{"formula": "cubic bismuth cobalt sulfide BiCoS", "sg": "P213", "xc": "r²SCAN", "mean Bi Bader volume [Å3]": 22.1, "mean Co Bader volume [Å3]": 11.8, "mean S Bader volume [Å3]": 19.0}
{"formula": "cubic intermetallic TiTaCo2", "sg": "Fm-3m", "xc": "r²SCAN", "optical dielectric constant (real part, 633 nm)": 10, "Im(ε) at 633 nm": 18}
{"formula": "V2O(PO4)", "sg": "I41/amd", "lab value": "VP0.5O2.5 (alloy, C2/c): saturation moment per atom 0.0775 μB (2 K, magnetisation)", "xc": "r²SCAN", "volume magnetization μ0M [T]": 0.65, "P(EF) [%]": 100}
{"formula": "tetragonal intermetallic ScNi2Pt", "sg": "P4/mmm", "xc": "r²SCAN", "Ni–Pt nearest-neighbor distance [Å]": 2.68, "Sc–Ni nearest-neighbor distance [Å]": 2.68}
{"formula": "glassy silicon aluminum lanthanum oxynitride (Si0.39Al0.37La0.24O0.938N0.505)", "xc": "r²SCAN", "remark": "a learned potential made the glass", "calculated band gap including tail states [eV]": 3.343}
{"formula": "BP1−xAsx (x = 0.369)", "sg": "F-43m", "case": "configurationally random alloy", "xc": "HSE", "calculated electronic band gap [eV]": 1.89}
{"formula": "Cu2CdSiS4", "sg": "Pmn21", "xc": "r²SCAN shifted to the HSE06 gap", "calculated E_onset − Eg [eV]": 0.17, "direct optical absorption onset E_onset at 10 μm⁻¹ [eV]": 3.80, "direct-transition absorption coefficient α(589 nm) [per μm]": 0.00, "ideal PCE at 0.5 μm absorber thickness (direct transitions only) [%]": 11.9}
{"formula": "cubic intermetallic RhAl3", "sg": "Pm-3n", "xc": "r²SCAN", "density of states within about 0.2 eV of the Fermi energy [states/eV per atom]": 0.155, "relative total energy (P63/mmc phase taken as zero) [meV per atom]": 64.02}
{"formula": "LaCuOS(102)/cubic CdS(110) interface", "xc": "r²SCAN+rVV10", "interfacial work of separation [J m-2]": 0.844, "shortest nearest-neighbor distance across the interface [Å]": 2.25, "interface dipole potential step ΔV [eV]": -1.21}
{"formula": "tetragonal intermetallic Zr6FeCu", "sg": "I4/mmm", "xc": "r²SCAN", "magnetic moment [μB per atom]": 0.00}
{"formula": "orthorhombic BaSrLaNbO6", "sg": "P222", "xc": "r²SCAN", "mh* (∥ a) [m_e]": 5.5, "c-axis hole mass mh,c [m_e]": 5.8, "mh* along b [m_e]": 6.9}
{"formula": "C-Si-H glass (13 at.% Si and 11 at.% H, balance C, 2.265 g/cm3)", "xc": "r²SCAN+rVV10", "remark": "a learned potential made the glass", "cv (harmonic, 500 K) [kJ/(kg K)]": 1.24, "cv (harmonic, 600 K) [kJ/(kg K)]": 1.37}
{"formula": "monoclinic CsC2O2", "sg": "C2/m", "case": "+2.4% uniaxial strain along [010]", "xc": "GGA-PBEsol", "lowest ω_opt(Γ) (< 0 if imaginary) [cm⁻¹]": 49.33, "ε∞ (isotropic average)": 2.764, "orientationally averaged refractive index in the long-wavelength limit": 1.663}
{"formula": "tetragonal intermetallic HfNbCu", "sg": "P4/nmm", "xc": "the Boltzmann equation for a metal (r²SCAN, scaled by Ziman's formula, with PBEsol's spin-orbit correction)", "r2SCAN Ziman electron-phonon resistivity at 77 K, SOC-corrected where applicable [μΩ·cm]": 4.53}
{"formula": "trigonal TaW3Se5Te3", "sg": "P3m1", "xc": "r²SCAN+rVV10", "V/N [Å³/atom]": 23.1}
{"formula": "GaAl2P2Sb", "sg": "Imm2", "xc": "PET-OMAD-S+D3(BJ) (machine-learned potential)", "θD^el [K]": 350.1}